Calculated properties

[MS2] yttrium(III) phosphide [Fm-3m, No. 225], at the lattice parameters of LaP (remark: doubtful: the gap is so narrow that the bands may be crossed or inverted): theoretical smallest direct gap = 1.042 eV; vs experiment: unstrained YP (Fm-3m): band gap = 1.0 eV
[PBE0@PBE] AlBP2 [P-4m2, No. 115], (110) biaxial strain, ε = -0.75%: theoretical smallest direct gap = 2.008 eV
[HSE] β-antimony dioxide: theoretical smallest direct gap = 3.434 eV; vs experiment: SbO2 (Pna21): band gap = 3.26 eV (powder, UV-vis absorption at room temperature)
[HSE06@PBE] zinc silicon nitride [R3m, No. 160], (0001) biaxial strain, ε = +0.75%: theoretical smallest direct gap = 2.102 eV